Simulation summary

Ru2ZnGe (Fm-3m) by r2SCAN meta-GGA => volume magnetization μ0M 0.084 T, DOS spin polarization at EF -16 %
Cr/InAlP2 (110) stack by r²SCAN with HSE06 band edges (remark: this method failed a lab check: a barrier's change between two contacts on one III–V crystal; this method failed a lab check: a barrier's change between two nitrides or other such compounds on Si or Ge) => n-type Schottky barrier 0.785 eV, p-type Schottky barrier 1.45 eV
Sc4CBiSb (Cmcm) by r2SCAN meta-GGA => shortest Sc–C distance 2.24 Å, shortest Sc–Bi distance 3.03 Å, shortest Sc–Sb distance 3.04 Å
CdSnS2 (P4/mmm) by r2SCAN meta-GGA => lowest zone-centre optic mode frequency (negative when imaginary) 41.96 1/cm
Sr2V(BO3)2 (R-3m) by HSE06 hybrid DFT => theoretical Eg (direct) 3.15 eV
Pd3Ag13 (Amm2) by r2SCAN meta-GGA => shortest Ag–Ag bond length 2.84 Å, shortest Pd–Ag distance 2.84 Å
potassium trichlorocuprate(I) (Pnma) by r²SCAN+rVV10 => average Bader volume of K 20.2 Å3, average Bader volume of Cu 14.9 Å3, average Bader volume of Cl 31.2 Å3
Sn5Pb3Si2 (Imm2), -4.5% biaxial strain in the (010) plane by r2SCAN meta-GGA (remark: doubtful) => E(ε) − E(0) 33.28 meV/atom
Li2ZnSnO4 (Pc) by r2SCAN meta-GGA => number of electrons in occupied 3d states per Zn atom 10, band center ε_3d − E_VBM of occupied Zn states -3.86 eV, number of electrons in occupied 5s states per Sn atom 0.7, band center ε_5s − E_VBM of occupied Sn states -5.69 eV, number of electrons in occupied 5p states per Sn atom 1.0, band center ε_5p − E_VBM of occupied Sn states -3.13 eV
P63/mmc Ti3SiC2(0001) on P63/mmc Ru(0001) by r²SCAN+rVV10 => minimum distance across the interface d_min 2.51 Å
Nb2Te9 (P-1) by r²SCAN+rVV10 => energy above the ground-state hull 19 meV/atom, E_coh 3.61 eV per atom, density ρ 6.13 g/cm^3, spin-orbit-corrected formation energy per atom -0.325 eV per atom
C2ZnN2 (I-42d), at 8 GPa by HSE06+BSE => ground-state direct-exciton binding energy 1.444 eV, real part of the complex refractive index at 589 nm with excitonic effects 1.816; vs expt.: C2ZnN2 (Pn-3m) at ambient pressure: refractive index 1.47 (powder, at 589 nm, grain immersion in white light)
Na2Cr2VSe6 (C2/m) by r2SCAN meta-GGA => formation energy from the elements -1.01 eV per atom
Tl2HfI2Cl4 (C2/m) by r²SCAN+rVV10 => hole effective mass along the c axis 0.41 m_e, hole effective mass along [010] 4.5 m_e, hole effective mass perpendicular to the bc plane 6.3 m_e
rock-salt scandium nitride, neutral V(N), N-rich by r2SCAN meta-GGA => ΔEf without atomic relaxation 4.02 eV
BiInS3 (Pnma), In(Bi) by HSE06 hybrid DFT (remark: further charges may be stable) => ε(+2/0) − Ev 0.23 eV, Ec − ε(+2/0) 1.94 eV, ε(0/-2) − Ev 2.16 eV, Ec − ε(0/-2) 0.01 eV
melt-quenched amorphous silicon zirconium barium oxynitride (Zr/(Si+Zr+Ba) = 0.22, Ba/(Si+Zr+Ba) = 0.12, N/(N+O) = 0.66) by r²SCAN+rVV10 (remark: a learned potential made the glass; this method failed its lab check; its conductivities tend to be low) => Allen–Feldman thermal conductivity κAF at T = 100 K 0.345 W/(m·K), Allen–Feldman thermal conductivity κAF at T = 150 K 0.501 W/(m·K), Allen–Feldman thermal conductivity κAF at T = 200 K 0.618 W/(m·K), Allen–Feldman thermal conductivity κAF at T = 250 K 0.706 W/(m·K), Allen–Feldman thermal conductivity κAF at T = 400 K 0.864 W/(m·K), Allen–Feldman thermal conductivity κAF at T = 500 K 0.919 W/(m·K)
Ge3Te2Se (P3m1), holes by HSE06 with spin–orbit coupling => thermoelectric power (TEP) at 900 K with doping of 1e+18 per cubic centimetre -20 μV K⁻¹, thermoelectric power (TEP) at 900 K with doping of 1e+19 per cubic centimetre 340 μV K⁻¹, thermoelectric power (TEP) at 900 K with doping of 1e+20 per cubic centimetre 228 μV K⁻¹, thermoelectric power (TEP) at 900 K with doping of 1e+21 per cubic centimetre 99 μV K⁻¹
CsTlAg2Cl4 (I222) by r²SCAN+rVV10 shifted to the HSE06 gap => refractive index na at 589 nm 1.98, b-axis refractive index at 589 nm 1.96, refractive index n in the crystallographic c direction at λ = 589 nm 1.92
baddeleyite-type titanium dioxide (P2_1/c) by r²SCANh (remark: without LO-TO splitting) => top zone-centre optical mode 812 1/cm; vs expt.: TiO2 (rutile, P42/mnm): highest zone-centre phonon 826 cm⁻¹ (Raman-active B2g mode)
Gd2OS2 (P21/c) by r2SCAN meta-GGA => energy above the ground-state hull 4 meV/atom, E_coh 6.24 eV per atom, density ρ 6.55 g/cm^3
Ca2Pt3O8 (R-3m), N(O), site 6c at 0 0 0.1, in equilibrium with the phases into which the crystal would decompose by r²SCAN with HSE06 band edges (remark: further charges may be stable) => defect formation energy at the valence band maximum (q = -1) 4.11 eV
MnFe2Al3 (Cmmm) by PET-OMat-S (machine-learned potential) => formation energy from the elements -0.31 eV per atom
LaScHfO5 (P21/c) by r2SCAN meta-GGA => total magnetic moment per atom 0.00 μB/atom
Na5Tb4Si4O16F (I-4) by r2SCAN meta-GGA => electron eff. mass (ab plane) 0.51 m_e, electron effective mass along c 0.54 m_e
HfZr3C (Pm-3m), on the lattice of HfZr3O by TM => DOS within ~0.2 eV of EF 1.093 states/eV per atom
Ni2Cu2Zn7 (Imm2) by r2SCAN meta-GGA => spectral reflectance R(λ) at 450 nm 57 %, spectral reflectance R(λ) at 550 nm 59 %, spectral reflectance R(λ) at 633 nm 67 %, spectral reflectance R(λ) at 650 nm 69 %
Co3PdNi4 (C2/m), +2% biaxial strain in the (100) plane by DFT (PBEsol) => maximum distance from Pd to its first-shell neighbors 2.587 Å, out-of-plane strain normal to (100) -2.278 %
FeIr3 (P4/mmm), +3.6% biaxial strain in the (110) plane by r2SCAN meta-GGA => theoretical electronic band gap 0.00 eV
Mg2Co3Si (P6_3/mmc) by r2SCAN meta-GGA => total magnetic moment per atom 0.00 μB/atom
NaCu2VO4 (I-42m), temperature: 600, bands: hse06, carriers: holes, doping: 19 by strained cells' levels (r²SCAN, without spin-orbit coupling) => hole deformation potential 1.4 eV
La2BiSbO4Te2 (Amm2) by MS-PBEl => formation energy from the elements -1.88 eV per atom